Computed values

At the DFT-r2SCAN level, Sc2PbK2O6 (C2/m) shows a number of electrons in occupied 3p states per K atom of 6.0, a mean energy of the filled potassium 3p states measured from the valence band edge of -11.78 eV, a number of electrons in occupied 6s states per Pb atom of 0.9, a mean energy of the filled lead 6s states measured from the valence band edge of -6.37 eV, a number of electrons in occupied 6p states per Pb atom of 0.9 and a mean energy of the filled lead 6p states measured from the valence band edge of -2.83 eV.

According to DFT-r2SCAN, Nb4V3Mn11 (P-3m1) has a V/N of 13.9 Å^3/atom.

According to r2SCAN+D3(BJ), C10H6Cl2N2S2 (P-1) has an effective mass of electrons of 0.93 m0.

At the DFT-r2SCAN level, SnPbZn2Cs4 (Amm2) shows an avg. Bader vol. (Cs) of 44.9 Å³, an avg. Bader vol. (Zn) of 33.2 Å³, an avg. Bader vol. (Pb) of 56.5 Å³ and an avg. Bader vol. (Sn) of 55.2 Å³.

According to SG4, BaAs (C2/m) has a D(E) averaged from about 0.2 eV below to about 0.2 eV above E_F of 0.135 states/eV per atom.

At the Boltzmann equation in r2SCAN+rVV10 level, ZnMg3Se4 (Pmn21) (temperature: 300) shows a mean κ_lat at T = 300 K obtained by solving the phonon Boltzmann equation with r2SCAN force constants of 11.72 W/m-K, a smallest principal value of the lattice thermal conductivity tensor at 300 K from r²SCAN with van der Waals interactions of 11.64 W/m-K, a κ_L anisotropy (max/min) at 300 K from the r²SCAN phonon BTE of 1.02, an average phonon linewidth-to-frequency ratio at 300 K from the Boltzmann transport equation with r2SCAN of 0.79 % and a coherence fraction κ_C/(κ_P + κ_C) at 300 K from r2SCAN BTE calculations of 1.15 %.

At the DFT-r2SCAN level, SnSSe (I41md) (+1% uniaxial strain along [110]) shows a V/N of 25.5 Å^3/atom.

At the DFT-r2SCAN level, Sr2PdAg3Ga4 (P-4m2) shows an absorption cross section per particle volume (C_abs/V) for a small sphere immersed in water, 400 to 700 nm of 32 μm²/μm³ and an absorption cross section per particle volume (C_abs/V) for a small sphere immersed in water, 700 to 1350 nm of 3.4 μm²/μm³.

At the DFT-r2SCAN level, bismuth copper oxyselenide (P4/nmm) shows a rigidity modulus of 33 GPa and an E-modulus of 88 GPa. Measurements on it find a Young's modulus of 76.5 GPa (298 K).

According to HSE06 + spin-orbit coupling, p-type carriers in rock-salt yttrium arsenide (Fm-3m) has a highest power factor normalised by the relaxation time at 300 K of 2.3 ×10¹⁰ W/(m K² s), a highest power factor normalised by the relaxation time at 600 K of 8.5 ×10¹⁰ W/(m K² s) and a highest power factor normalised by the relaxation time at 900 K of 16 ×10¹⁰ W/(m K² s).

At the DFT-HSE06 level, Ba4GeAs4 (P-43n) shows a calculated direct gap E_g^dir of 1.47 eV and a calculated band gap in the presence of spin-orbit coupling of 1.38 eV.

According to r2SCAN+rVV10, the P63/mmc Hf (0001)/P63/mmc Na3As (0001) interface (remark: this method failed a lab check: work of separation) has a work of separation per unit area of 0.77 J/m².

At the r2SCAN+rVV10 level, Ag (111) on a HfC (001) substrate shows an interface separation energy of 1.71 J/m², an adhesion work (no more than twice the surface energy of the metal) of 1.71 J/m², a Young contact angle θ_Y of 68 deg and an interfacial spacing d of 2.44 Å.

According to r2SCAN+rVV10, a neutral missing O atom (v_O) in scheelite-type silver perrhenate has a vacancy-induced change in total magnetic moment of 0.00 μ_B.

At the SCAN level, SnNi (P63/mmc) shows a V/N of 16.8 Å^3/atom. As measured, SnNi (P63/mmc) has a volume of 18.18 Å³/atom (diffraction).

At the DFT-r2SCAN level, Zn2Pt3Mn (P4/mmm) shows a magnetic moment of 0.00 μB per atom.

At the r2SCAN shifted to the HSE06 gap level, iron diboride (Pnma) shows a calculated E_onset − E_g of 0.23 eV, a direct absorption edge (α = 10 μm⁻¹) of 1.62 eV, an α_dir(589 nm) of 75 per μm and a theoretical maximum power conversion efficiency of a 0.5 μm thick solar cell from direct absorption of 26.1 %.

According to DFT-r2SCAN, Zn3Cu3Ni2 (P-62m) has an absorption cross section per particle volume (C_abs/V) for a small sphere immersed in water, 400 to 700 nm of 19 μm²/μm³ and an absorption cross section per particle volume (C_abs/V) for a small sphere immersed in water, 700 to 1350 nm of 4.8 μm²/μm³.

According to DFT-r2SCAN, AlZr3C2 MAX phase has a bulk resistivity times mean free path along the axis where the product is largest of 78.4 ×10⁻¹⁶ Ω m².

At the DFT-r2SCAN level, Tc5Si3(112) (I4/mcm) shows a surface energy γ of 2.34 J/m².

At the DFT-PBEsol level, RbMnS2 (I-4m2) (remark: not the ground state) shows a wavenumber of the lowest-lying optical phonon at the Brillouin zone centre (negative if imaginary) of 86.81 1/cm.

According to r2SCAN+rVV10, SnRb2Te2S (P-1) has a calculated direct gap E_g,dir with spin-orbit coupling included of 1.89 eV.

At the DFT-r2SCAN level, PbTiO4 (I41md) shows an E_hull of 75 meV per atom, an atomization energy per atom of 5.21 eV per atom, a density of 7.27 g cm⁻³ and a heat of formation with spin-orbit effects included of -2.027 eV per atom.

According to DFT-HSE06, ZnBeTe2 (R3m) (+1.2% biaxial strain in the (0001) plane) has a calculated band gap of 2.75 eV.